## Cs2LiSbI6 (space group Fm-3m), at 1.5 GPa
r²SCAN results
volume: 40 Å³/atom

## rhombohedral AlBNP (space group R3m, No. 160)
PET-OMAD-S (machine-learned potential) results
volume: 11 Å³/atom

## orthorhombic Cu2HgSiS4 (space group Pmn21, No. 31)
HSE results
volume: 20 Å³/atom

## triclinic NaMnF4 (sodium manganese fluoride) (space group P-1, No. 2)
GGA-PBE results
volume: 14 Å³/atom
experimental value: NaMnF4 (P21/c): volume 12.81 Å³/atom (diffraction)

## ScAlO3 (space group C2/m)
PET-OMat-S+D3(BJ) (machine-learned potential) results
volume: 11 Å³/atom
experimental value: ScAlO3 (Pnma): volume 9.30 Å³/atom (283 K, diffraction)

## cubic Sc3ZnC (scandium zinc carbide) (space group Pm-3m, No. 221)
r²SCAN results
volume: 18 Å³/atom

## hexagonal Ca-Cu compound CaCu2 (space group P6/mmm, No. 191)
r²SCAN results
volume: 19 Å³/atom

## rhombohedral Sm2YbCF4 (space group R-3m, No. 166)
r²SCAN results
volume: 15 Å³/atom

## Rb3CuZrS4 (space group P21)
r²SCAN results
volume: 31 Å³/atom

## hcp Y (space group P63/mmc)
PW91 results
volume: 32 Å³/atom
experimental value: volume 33.01 Å³/atom (diffraction)

## tetragonal Cu-Mo-Ru compound Cu2MoRu (space group P4/mmm, No. 123)
GGA-PBEsol results
volume: 13 Å³/atom

## rutile ZnF2, (001) in-plane biaxial strain of +1%
PET-OMAD-S (machine-learned potential) results
volume: 12 Å³/atom
experimental value: unstrained ZnF2 (P42/mnm): volume 11.56 Å³/atom (293 K, diffraction)

## trigonal ordered Si0.5Ge0.5 (space group P-3m1, No. 164)
GGA-PBEsol results
volume: 21 Å³/atom

## orthorhombic CuPtO2 (copper platinum oxide) (space group Pmmm, No. 47)
GGA-PBE results
volume: 12 Å³/atom

## tetragonal MgSnN2 (magnesium tin nitride) (space group P-4m2, No. 115)
HSE results
volume: 14 Å³/atom

## wurtzite GaAs (space group P63mc, No. 186), (0001) in-plane biaxial strain of +1.5%
GGA-PBE results
volume: 24 Å³/atom
experimental value: unstrained GaAs (F-43m): volume 22.59 Å³/atom (diffraction)

## TlBaBiSnTe5 (space group Cmc21)
r2SCAN+rVV10 results
volume: 36 Å³/atom

## orthorhombic KCuAgAs4 (potassium copper silver arsenide) (space group F222, No. 22)
r²SCAN results
volume: 23 Å³/atom

## tetragonal TiSi3S8 (space group P-4, No. 81)
vdW-DF-cx results
volume: 22 Å³/atom

## trigonal PtGaSe3 (platinum gallium selenide) (space group P3m1, No. 156)
r2SCAN+rVV10 results
volume: 23 Å³/atom

## triclinic Ca2Fe3O8 (calcium iron oxide) (space group P-1, No. 2)
r²SCAN results
volume: 12 Å³/atom

## tetragonal BaMg2Si2 (barium magnesium silicide) (space group I4/mmm, No. 139)
optB88-vdW results
volume: 24 Å³/atom
experimental value: volume 23.98 Å³/atom (diffraction)

## rock salt CaS (space group Fm-3m, No. 225), (001) in-plane biaxial strain of -0.75%
GGA-PBE results
volume: 23 Å³/atom
experimental value: unstrained CaS (Fm-3m): volume 23.03 Å³/atom (diffraction)

## monoclinic CoFeF6 (cobalt iron fluoride) (space group P21/c, No. 14)
r2SCAN+U results
volume: 12 Å³/atom